First-principles data

monoclinic Ag1 Pt1 Sr2 (P2₁/m); r2SCAN meta-GGA; field gradient Vzz (Ag) 7.92 ×10²¹ V/m²; field gradient's asymmetry (Ag) 0.72
HfTiN (C2/m); r2SCAN meta-GGA; field gradient Vzz (Hf) -3.31 ×10²¹ V/m²; field gradient's asymmetry (Hf) 0.50; quadrupole coupling size (Hf) 270 MHz; highest NQR line (Hf) 56.4 MHz; field gradient Vzz (Ti) -0.59 ×10²¹ V/m²; field gradient's asymmetry (Ti) 0.31
orthorhombic Al2 Ge1 O4 (Ama2); r2SCAN meta-GGA (remark: signs depend on the cell's orientation); electrons' part of the Pockels coefficient (r13) 0.24 pm/V; electrons' part of the Pockels coefficient (r51) 0.23 pm/V; electrons' part of the Pockels coefficient (r23) 0.24 pm/V; electrons' part of the Pockels coefficient (r33) 0.94 pm/V; electrons' part of the Pockels coefficient (r42) 0.21 pm/V
ScNiIn (P-62m); r2SCAN meta-GGA; volume 18 Å³ per atom
triclinic O2 S5 Se1 Si4 (P1); DFT (PBEsol); formation energy -1.1 eV per atom
triclinic Cu2 F8 Rb1 Sn1 (P1̄); r2SCAN meta-GGA; volume 16 Å³ per atom
rhombohedral ordered Ba₀.₅Sr₀.₅Te (R3̄m), (112̄0)-oriented surface, 9.6 Å thick; HSE06 hybrid DFT; surface ionization energy 4.6 eV
2H-Si₀.₅Ge₀.₅, ε_biax = +1.2% in the (0001) plane; DFT (PBEsol); volume 22 Å³ per atom
tetragonal Au1 Rh2 Zr2 (P4/mbm); r2SCAN meta-GGA; states at the Fermi level 0.66 per eV per atom
rhombohedral F3 S1 Sr3 (R3̄), calculated at 300 K; r2SCAN meta-GGA; lattice thermal conductivity within one 100 nm grain (a) 2.5 W/(m K); lattice thermal conductivity within one 100 nm grain (b) 2.5 W/(m K); lattice thermal conductivity within one 100 nm grain (c) 2.6 W/(m K)
orthorhombic Ni1 O6 Ta2 (Pbcn); r2SCAN+U (remark: the magnetic order is undecided); magnetisation 0.23 T; lead of parallel spins over the best other order 0.0 meV per magnetic atom
rhombohedral C1 Se1 Y2 (R3̄m); r2SCAN meta-GGA; rms displacement along one axis at 298 K (Y) 0.069 Å; rms displacement along one axis at 298 K (C) 0.082 Å; rms displacement along one axis at 298 K (Se) 0.072 Å
tetragonal ordered In₀.₇₅Al₀.₂₅Sb (I4̄2m); r2SCAN with spin–orbit coupling (remark: The undoped crystal's own electrons and holes change the coefficient by 10 μV/K or more up to 10¹⁸ per cm³ at 600 K and up to 10¹⁹ at 900 K, and the second set's often at heavier doping and lower temperature too. Those values, of which some even have their sign reversed, hang on the gap, and on giving electrons and holes the same relaxation time. r2SCAN usually makes a gap too narrow. HSE06 gives these bands a gap of 0.64 eV); undoped Seebeck coefficient with scattering by density of states (300 K) -628 μV/K; undoped Seebeck coefficient with scattering by density of states (600 K) -300 μV/K; undoped Seebeck coefficient with scattering by density of states (900 K) -202 μV/K
tetragonal La1 Mo1 O4 (P4/nbm); r2SCAN+U; volume 14 Å³ per atom
Ni2In-type MnCoGe; r2SCAN meta-GGA; lowest optical phonon at the zone centre (negative if imaginary) -72.34 cm⁻¹
tetragonal Nb1 Si1 Zr1 (P4/nmm); r2SCAN meta-GGA; shear modulus 54.6 GPa; Young's modulus 147 GPa; Poisson ratio 0.35; density 6.46 g/cm³; hydrostatic bulk modulus 158 GPa; universal anisotropy index 23
Mo3C2 (Pnnm); r2SCAN meta-GGA; magnetic moment 0.0 μB per atom
orthorhombic NaTaO₃ (Pnma), p-type carriers; HSE06 with spin–orbit coupling; Seebeck coefficient at 600 K (doping 1e+18 per cm³) 878 μV/K; Seebeck coefficient at 600 K (doping 1e+19 per cm³) 680 μV/K; Seebeck coefficient at 600 K (doping 1e+20 per cm³) 482 μV/K; Seebeck coefficient at 600 K (doping 1e+21 per cm³) 284 μV/K
hexagonal La7 Pd3 (P6₃mc); r2SCAN meta-GGA; highest phonon frequency 125 cm-1; mean phonon frequency 76 cm-1; Debye temperature of the mean phonon frequency 145 K; widest phonon gap 0 cm-1; zero point energy 14.1 meV/atom; isochoric specific heat at 298 K 0.191 J/(g K); vs expt.: Debye temperature 159 K (hexagonal Th7Fe3-type, calorimetric, heat capacity)
monoclinic Al2 As3 K3 (P2₁/m); r2SCAN+rVV10 and r2SCAN; strongest infrared line 301 cm-1; strongest infrared line's intensity 546 km/mol; total infrared intensity 1886 km/mol; highest polar longitudinal frequency 409 cm-1
cubic Al1 Cu1 Pt1 Ti1 (F4̄3m); r2SCAN meta-GGA; formation energy -0.8 eV per atom
monoclinic La1 Mn1 O4 (P2₁/c), calculated at 600 K; r2SCAN+U; lattice thermal conductivity (a) 1.6 W/(m K); lattice thermal conductivity (b) 1.2 W/(m K); lattice thermal conductivity (c) 1.4 W/(m K)
tetragonal Nb₅Te₄(110)/tetragonal Ti₅Te₄(110); r2SCAN+rVV10; work of separation 0.71 J/m²; shortest distance across 2.74 Å; contact potential 0.25 eV
hexagonal Am1 O2 Rb1 (P6₃/mmc); r2SCAN meta-GGA; states at Fermi level with spin-orbit coupling 0.39 per eV per atom
trigonal O6 Os1 Ru1 Sr1 (P312); HSE06 hybrid DFT (remark: doubtful); magnetic moment 0.0 μB per atom
Rb3AgAu3 (Cmcm), wavelength: 1064, thickness: 10; r2SCAN meta-GGA; least plasma energy over polarisations 2.01 eV; ratio of the second-greatest to the greatest of the three principal plasma energies 0.62; reflectance at 1064 nm 55 %; plasmonic quality −ε1/ε2 at 1064 nm 0.86; lightness L* 65; redness a* 6
orthorhombic Nb1 Te4 W1 (Cmm2); HSE06 hybrid DFT (remark: doubtful: it includes the strain energy of another functional's geometry); formation energy -0.3 eV per atom
hexagonal Ba1 S1 (P6₃/mmc); r2SCAN+rVV10; energy above hull 64 meV/atom; cohesive energy 5.04 eV/atom; density 4.38 g/cm³; vs expt.: Ba1 S1 (Fm-3m): cohesive energy 226 kcal/mol (298 K), density 4.25 g/cm³ (given as specific gravity)
monoclinic Fe1 Mg2 O6 Ta1 (P2₁/m); r2SCAN+U; magnetic moment 0.0 μB per atom
rhombohedral Fe4 Ni1 (R3̄m), (101̄1)-oriented surface, 8.4 Å thick; DFT (PBEsol); density of states within about 0.2 eV of the Fermi level 1.113 states/eV per atom; spin polarisation near the Fermi level -44.89 %; largest spin moment on one atom 2.789 μB
monoclinic As1 Cu3 S2 Se2 (C2), (001)-oriented surface, terminated by a half layer of Cu over Se; r2SCAN meta-GGA; outer atoms move out from slab middle (Cu) -1.04 Å
triclinic Cu1 Ge4 O12 Y2 (P1̄); r2SCAN meta-GGA (remark: without scattering by spins); lattice thermal conductivity along a at 300 K by the Boltzmann equation in r2SCAN 3.95 W/(m K); lattice thermal conductivity along b at 300 K by the Boltzmann equation in r2SCAN 3.84 W/(m K); lattice thermal conductivity along c at 300 K by the Boltzmann equation in r2SCAN 3.82 W/(m K); mean lattice thermal conductivity with one isotope of each element at 300 K by the Boltzmann equation in r2SCAN 4.09 W/(m K); lattice thermal conductivity in its best direction at 300 K by the Boltzmann equation in r2SCAN 4.73 W/(m K)